DFT results

## C$_{26}$H$_{22}$N$_4$O$_6$ in P-1
r²SCAN+rVV10 results
formation energy per atom: -0.19 eV/atom

## Mg4ZnO5 in I4/m
r²SCAN+rVV10 results
formation energy per atom: -2.74 eV/atom

## SrLaAl in P63/mmc
r²SCAN results
formation energy per atom: -0.24 eV/atom

## BaCd2Pd in Cmcm
DFT-LDA results
remark: doubtful: it includes the strain energy of another functional's geometry
formation energy per atom: -0.47 eV/atom

## Sc2Mg3Cu2 in Cmmm
r²SCAN results
formation energy per atom: -0.15 eV/atom

## Y$_3$MgRh$_2$ in Ibam
r²SCAN results
formation energy per atom: -0.58 eV/atom

## LiP3H2 in Cc
r²SCAN results
formation energy per atom: -0.22 eV/atom

## Cu3AsSe4 in P-43m
MS2 results
remark: doubtful: it includes the strain energy of another functional's geometry
formation energy per atom: -0.07 eV/atom
observed: Cu3AsSe4 (I-42m): formation enthalpy = -150 kJ/mol (at 298 K, by electromotive force measurements)